First-principles data

PbGaBrCl4 [C2/m] was studied in HSE06, where its computed least direct gap equals 4.47 eV, its computed band gap with spin-orbit coupling equals 3.96 eV and its computed least direct gap with spin-orbit coupling equals 4.00 eV.

amorphous Ge49Sb20S31 was studied in r2SCAN with HSE06's shift (remark: a learned potential made the glass; this method failed a lab check: Tauc gap, between like materials), where its computed Tauc gap equals 0.319 eV.

An O interstitial defect next to an O interstitial defect in β-Si3N4 [P63/m, #176] was studied in HSE06 (remark: O_i–O_i(-4) may not be converged; O_i–O_i can rearrange into a lower defect; the host may rearrange around O_i(-2)), where its binding energy (positive if they attract) (O_i(-2) + O_i(-2) → O_i–O_i(-4)) equals -1.28 eV.

MnVO3-II was studied in r2SCAN+DMFT at 600 K, where its magnetic ions' share of the states at the poorer edge of the gap by DMFT, taken as 0 if there is no gap or a wide band sets it equals 0.00 %.

Substitutional F on the S site in SiSeS [P21/c, #14] (growth conditions most conducive to defect formation) was studied in r2SCAN+rVV10 with HSE06 band edges, where its formation energy with Fermi level in mid gap equals 1.70 eV.

Within r2SCAN, CaIrInGa [Cmc21, #36] is found to have an electrons per atom (filled shells, Ga 4s) of 1.2, a band centre from the Fermi level (filled shells, Ga 4s) of -6.48 eV, an electrons per atom (filled shells, Ga 4p) of 2.3 and a band centre from the Fermi level (filled shells, Ga 4p) of -3.03 eV.

Ba3PdO4 [I4/mmm] was studied in PBEsol, where its lowest optical phonon at the zone centre (negative if imaginary) equals -25.29 cm⁻¹.

NaMnO4 [P21/c, #14] was studied in PBEsol, where its formation energy equals -1.49 eV per atom.

a (1 1 0)-oriented L12 Pd3Sn surface (top layer a half-occupied layer of Pd, then PdSn) was studied in r2SCAN, where its outer atoms move out from slab middle (Pd) equals -0.20 Å.

Na3Bi2ScTe6 [C2/m] was studied in r2SCAN+rVV10 shifted to the HSE06 gap, where its refractive index at 589 nm (perpendicular to the ab plane) equals 3.41, its refractive index at 589 nm (along a) equals 4.58 and its refractive index at 589 nm (along b) equals 4.63.

The (110) surface of Sr4CaTe5 [I4/mmm] (ending in Sr4CaTe5 over Sr4CaTe5) was studied in r2SCAN+rVV10, where its outer atoms move out from slab middle (Sr) equals -0.05 Å and its outer atoms move out from slab middle (Ca) equals -0.32 Å.

Fe2ZrF8 [C2/m, #12] was studied in r2SCAN+U, where its electron density of states mass equals 3.4 m_e, its effective density of conduction states at 300 K equals 1.6e+20 per cm³, its distance to the next conduction band of its spin equals 0.17 eV, its hole density of states mass equals 27 m_e, its effective density of valence states at 300 K equals 3.5e+21 per cm³ and its distance to the next valence band of its spin equals 0.10 eV.

Within HSE06, GeS [P4/m] is found to have a computed least direct gap of 1.72 eV and a computed band gap with spin-orbit coupling of 1.61 eV. In experiments on GeS (Pnma), the smallest direct gap is 1.59 eV (single crystal, 295 K, photoreflectance). In experiments on GeS (orthorhombic layered, Pnma), the band gap is 1.69 eV (80 K, optical absorption).

Within r2SCAN, V5Fe6Ni [Immm] is found to have a plasma frequency of 3.11 eV, a rms Fermi velocity of 2.27 ×10⁵ m/s, a resistivity times mean free path of 13.4 ×10⁻¹⁶ Ω m², a lowest plasma frequency of 2.76 eV, a highest plasma frequency of 3.42 eV and a resistivity times mean free path along best axis of 10.7 ×10⁻¹⁶ Ω m².

Valence-band holes in LaInTe2 [Amm2, #38] was studied in HSE06 + spin-orbit coupling, where its Seebeck coefficient at 300 K (doping 1e+18 per cm³) equals 414 μV/K, its Seebeck coefficient at 300 K (doping 1e+19 per cm³) equals 223 μV/K and its Seebeck coefficient at 300 K (doping 1e+20 per cm³) equals 84 μV/K.

Within MACE-MPA-0 (machine-learned potential), Ag2Ni5 [I4/mmm, #139] is found to have a lowest optical phonon at the zone centre (negative if imaginary) of 67.55 cm⁻¹.

Ga5AlP3N3 [P3m1, #156] was studied in r2SCAN, where its lowest optical phonon at the zone centre (negative if imaginary) equals 55.98 cm⁻¹.

Cs2CaThS4 [P2/m, #10] was studied in r2SCAN+rVV10, where its electron mass (along b) equals 0.43 m_e, its electron mass (at 2° from [101]) equals 0.52 m_e and its electron mass (at 7° from [10−1]) equals 1.9 m_e.

Within r2SCAN, a (1 0 0)-oriented LaZn2Al2 surface [I4/mmm, #139] is found to have a work function of 3.94 eV.

Within r2SCAN+rVV10, K2CdGeBr6 [R3, #146] is found to have an electron mass (in the ab plane) of 0.38 m_e and an electron mass (along c) of 0.37 m_e.

Ti10GeSb6 [P-31m, #162] was studied in r2SCAN (remark: metallic, and in good metals electrons carry most of the heat), where its bulk over shear modulus equals 1.87, its longitudinal sound speed equals 5.55 km/s, its transverse sound speed equals 3.10 km/s, its mean sound speed equals 3.45 km/s, its Debye temperature equals 389 K and its minimum lattice thermal conductivity equals 0.94 W/(m K).

BaScCuTe3 [Cmcm] was studied in PBEsol (remark: doubtful: the gap is so narrow that the bands may be crossed or inverted), where its computed band gap equals 0.07 eV.

Within r2SCAN+rVV10, a MoSSe/WTeS heterobilayer is found to have a binding energy of 17.7 meV/Å², a spacing of 3.47 Å and an interface dipole of -0.0474 eV.

Mg2HgZnTe4 [P-4m2, #115] was studied in WC, where its computed band gap equals 0.94 eV.